DFT results

crystal & space group & case & method & result & experimental value \\
\hline
Zr4BiSbAs2 & P-6m2 & - & r²SCAN & energy above hull (E$_{hull}$) 0.0 meV/atom; crystal binding energy relative to isolated atoms 5.22 eV atom⁻¹; D(E$_F$) 0.28 per eV per atom; bare electronic specific heat coefficient γ 5.28 mJ/(mol K²); mass per unit volume 7.71 g/cm3; spin-orbit-corrected formation energy per atom -1.048 eV atom⁻¹ & - \\
La$_2$CaNi$_2$ & #65 & - & PBEsol+DMFT & γ 12.115 mJ/(mol K²) & - \\
Ni$_2$PtCu$_5$ & #139 & - & r²SCAN & energy above hull (E$_{hull}$) 56 meV/atom; crystal binding energy relative to isolated atoms 4.33 eV atom⁻¹; D(E$_F$) 0.50 per eV per atom; bare electronic specific heat coefficient γ 9.44 mJ/(mol K²); mass per unit volume 11.17 g/cm3; spin-orbit-corrected formation energy per atom -0.023 eV atom⁻¹ & - \\
HfFe$_4$Zr & #216 & fixed HfFe$_4$Pd cell & PBEsol+DMFT & γ 54.396 mJ/(mol K²) & - \\
CrWOs$_6$ & #164 & - & PBEsol+DMFT & γ 15.968 mJ/(mol K²) & - \\
Cs$_2$Hg$_2$SnBr$_4$ & #139 & - & r2SCAN+rVV10 & energy above hull (E$_{hull}$) 27 meV/atom; crystal binding energy relative to isolated atoms 2.57 eV atom⁻¹; D(E$_F$) 0.03 per eV per atom; bare electronic specific heat coefficient γ 0.63 mJ/(mol K²); mass per unit volume 5.85 g/cm3; spin-orbit-corrected formation energy per atom -1.172 eV atom⁻¹ & - \\
LiGdTi$_2$O$_6$ & #36 & - & a learned potential, harmonic, at constant volume, without any electrons' part, on a structure that the potential relaxed and DFT didn't & lattice specific heat C$_v$ at 298 K (harmonic phonons, ML potential) 189 J/(mol K) & - \\
V$_5$Cu & #65 & - & r²SCAN & energy above hull (E$_{hull}$) 42 meV/atom; crystal binding energy relative to isolated atoms 4.50 eV atom⁻¹; D(E$_F$) 0.91 per eV per atom; bare electronic specific heat coefficient γ 12.90 mJ/(mol K²); mass per unit volume 6.67 g/cm3 & - \\
Rh4Zn3Sn & P4/mmm & - & r2SCAN, harmonic & r2SCAN vibrational entropy at 298 K 261.6 J/(mol K); highest zone-centre mode frequency from r²SCAN, neglecting LO–TO splitting 247 1/cm; phonon ω$_{min}$ (r2SCAN, negative if imaginary, else 0) 0 1/cm; lowest zone-centre optical mode frequency calculated with r2SCAN (negative if imaginary) 96 1/cm; centre of gravity of the r²SCAN vibrational density of states 165 1/cm; DFT-r2SCAN zero point energy 30.6 meV/atom & - \\
Cr6US8 & R-3 & - & r²SCAN & energy above hull (E$_{hull}$) 56 meV/atom; crystal binding energy relative to isolated atoms 4.38 eV atom⁻¹; D(E$_F$) 0.21 per eV per atom; bare electronic specific heat coefficient γ 7.7 mJ/(mol K²); mass per unit volume 4.92 g/cm3; spin-orbit-corrected formation energy per atom -1.032 eV atom⁻¹ & - \\
Ca$_2$Zn$_2$As$_3$ & #12 & - & r²SCAN & vibrational entropy S$_{vib}$ at T = 50 K 25.2 J/(mol K); vibrational entropy S$_{vib}$ at T = 100 K 86.1 J/(mol K); vibrational entropy S$_{vib}$ at T = 200 K 183.4 J/(mol K); vibrational entropy S$_{vib}$ at T = 298 K 248.5 J/(mol K); vibrational entropy S$_{vib}$ at T = 600 K 367.5 J/(mol K); vibrational entropy S$_{vib}$ at T = 1000 K 455.7 J/(mol K) & - \\
FeCo3B4 & Pm & - & PBEsol+DMFT & γ 30.856 mJ/(mol K²) & - \\
Re3B & Cmcm & - & r²SCAN & energy above hull (E$_{hull}$) 0.0 meV/atom; crystal binding energy relative to isolated atoms 7.43 eV atom⁻¹; D(E$_F$) 0.54 per eV per atom; bare electronic specific heat coefficient γ 5.12 mJ/(mol K²); mass per unit volume 19.2 g/cm3; spin-orbit-corrected formation energy per atom -0.193 eV atom⁻¹ & Sommerfeld coefficient = 9.6 mJ/(mol K²) (from the heat capacity, on a polycrystal), density = 19.355 g/cm³ (X-ray) \\
EuPtH$_6$ & #166 & - & r²SCAN & energy above hull (E$_{hull}$) 0.0 meV/atom; crystal binding energy relative to isolated atoms 3.23 eV atom⁻¹; D(E$_F$) 0.04 per eV per atom; bare electronic specific heat coefficient γ 0.72 mJ/(mol K²); mass per unit volume 7.36 g/cm3; spin-orbit-corrected formation energy per atom -0.498 eV atom⁻¹ & - \\
Sr$_2$RuCoSi$_2$ & #115 & - & PBEsol+DMFT & γ 13.524 mJ/(mol K²) & - \\
YVF5 & C2/c & - & r2SCAN+U & vibrational entropy S$_{vib}$ at T = 50 K 14.0 J/(mol K); vibrational entropy S$_{vib}$ at T = 100 K 51.1 J/(mol K); vibrational entropy S$_{vib}$ at T = 200 K 122.5 J/(mol K); vibrational entropy S$_{vib}$ at T = 298 K 178.5 J/(mol K); vibrational entropy S$_{vib}$ at T = 600 K 289.8 J/(mol K); vibrational entropy S$_{vib}$ at T = 1000 K 376.6 J/(mol K) & - \\
TaMoCo & Ima2 & - & r²SCAN & energy above hull (E$_{hull}$) 108 meV/atom; crystal binding energy relative to isolated atoms 6.16 eV atom⁻¹; D(E$_F$) 1.00 per eV per atom; bare electronic specific heat coefficient γ 7.08 mJ/(mol K²); mass per unit volume 12.75 g/cm3; spin-orbit-corrected formation energy per atom -0.059 eV atom⁻¹ & - \\
kagome iron germanide & - & - & PBEsol+DMFT at 600 K with a fixed double counting, paramagnetic & E$_g$ (DMFT, paramagnetic) 0.0 eV; DMFT mass renormalization 2.97; Sommerfeld coefficient γ per formula unit from DMFT 50.2 mJ/(mol K²); highest DMFT-calculated instantaneous local moment along the quantization axis 2.01 Bohr magnetons; maximum persistent local magnetic moment along one axis in the paramagnetic state (DMFT) 1.19 Bohr magnetons & band gap = 0 eV (hexagonal kagome (CoSn type), metallic, no gap); FeGe (P213): Sommerfeld coefficient = 10.6 mJ/(mol K²) (at low temperatures, from the heat capacity, on single crystals) \\
Co$_3$NiCu$_3$ & #44 & - & PBEsol+DMFT & γ 59.269 mJ/(mol K²) & - \\
NiZn$_2$O$_4$ & #74 & (010) plane strained biaxially by -2.25%, remaining dimensions unchanged & PBEsol+DMFT & γ 15.001 mJ/(mol K²) & - \\
(SF$_3$)(BF$_4$) (trifluorosulfonium tetrafluoroborate) & #146 & - & r2SCAN+rVV10, harmonic & upper-to-lower edge frequency ratio of the lowest phonon band gap (r2SCAN, 1 if no gap) 1.62; DFT-r2SCAN zero point energy 79.0 meV/atom; r2SCAN vibrational entropy at 298 K 216.0 J/(mol K) & - \\
LaTa$_2$NbN$_6$ & #8 & - & PET-MAD, harmonic, at constant volume, on a structure that the potential relaxed and DFT didn't & lattice specific heat C$_v$ at 298 K (harmonic phonons, ML potential) 190 J/(mol K) & - \\
BiNi$_2$TiO$_6$ & #146 & - & PET-OMat, harmonic, on a structure that the potential relaxed and DFT didn't & upper-to-lower edge frequency ratio of the lowest phonon band gap (machine-learning potential, 1 if no gap) 1.02; zero-point energy from a machine-learned potential 60.7 meV/atom; vibrational entropy at 298 K by a learned potential 203 J/(mol K) & - \\
Sc$_3$PdGa$_2$AlGe$_2$ & #38 & - & r²SCAN & energy above hull (E$_{hull}$) 15 meV/atom; crystal binding energy relative to isolated atoms 4.49 eV atom⁻¹; D(E$_F$) 0.37 per eV per atom; bare electronic specific heat coefficient γ 7.92 mJ/(mol K²); mass per unit volume 5.86 g/cm3 & - \\
G-phase Nb$_6$Co$_{16}$Si$_7$ & - & - & r²SCAN & energy above hull (E$_{hull}$) 0.0 meV/atom; crystal binding energy relative to isolated atoms 5.53 eV atom⁻¹; D(E$_F$) 0.63 per eV per atom; bare electronic specific heat coefficient γ 43.2 mJ/(mol K²); mass per unit volume 8.10 g/cm3 & - \\
Cd$_4$ZnO$_5$ & #160 & - & r²SCAN & constant-volume heat capacity at 50 K 67 J/(mol K); constant-volume heat capacity at 100 K 113 J/(mol K); constant-volume heat capacity at 200 K 179 J/(mol K); constant-volume heat capacity at 298 K 210 J/(mol K); constant-volume heat capacity at 600 K 238 J/(mol K); constant-volume heat capacity at 1000 K 245 J/(mol K) & - \\
Y2PtGeSi & C2/m & - & r²SCAN & energy above hull (E$_{hull}$) 25 meV/atom; crystal binding energy relative to isolated atoms 5.63 eV atom⁻¹; D(E$_F$) 0.54 per eV per atom; bare electronic specific heat coefficient γ 6.40 mJ/(mol K²); mass per unit volume 7.73 g/cm3; spin-orbit-corrected formation energy per atom -1.135 eV atom⁻¹ & - \\
Cu$_4$HfSe$_4$ & #121 & - & r²SCAN & constant-volume heat capacity at 50 K 88.2 J/(mol K); constant-volume heat capacity at 100 K 162.0 J/(mol K); constant-volume heat capacity at 200 K 204.3 J/(mol K); constant-volume heat capacity at 298 K 215.1 J/(mol K); constant-volume heat capacity at 600 K 222.3 J/(mol K); constant-volume heat capacity at 1000 K 223.2 J/(mol K) & - \\
IrSF & #160 & - & r2SCAN+rVV10 & constant-volume heat capacity at 50 K 12.6 J/(mol K); constant-volume heat capacity at 100 K 30.6 J/(mol K); constant-volume heat capacity at 200 K 54.3 J/(mol K); constant-volume heat capacity at 298 K 63.9 J/(mol K); constant-volume heat capacity at 600 K 71.7 J/(mol K); constant-volume heat capacity at 1000 K 73.8 J/(mol K) & - \\
clinopyroxene CaMgGe$_2$O$_6$ & - & - & r²SCAN & constant-volume heat capacity at 50 K 22 J/(mol K); constant-volume heat capacity at 100 K 71 J/(mol K); constant-volume heat capacity at 200 K 143 J/(mol K); constant-volume heat capacity at 298 K 183 J/(mol K); constant-volume heat capacity at 600 K 227 J/(mol K); constant-volume heat capacity at 1000 K 241 J/(mol K) & - \\
Zr$_6$FeIn$_2$ & #189 & - & r²SCAN & energy above hull (E$_{hull}$) 53 meV/atom; crystal binding energy relative to isolated atoms 5.08 eV atom⁻¹; D(E$_F$) 0.78 per eV per atom; bare electronic specific heat coefficient γ 16.56 mJ/(mol K²); mass per unit volume 7.08 g/cm3 & - \\
Mn$_2$Au$_3$ & #139 & - & r²SCAN & energy above hull (E$_{hull}$) 0.0 meV/atom; crystal binding energy relative to isolated atoms 3.67 eV atom⁻¹; D(E$_F$) 0.27 per eV per atom; bare electronic specific heat coefficient γ 3.15 mJ/(mol K²); mass per unit volume 13.97 g/cm3; spin-orbit-corrected formation energy per atom -0.342 eV atom⁻¹ & - \\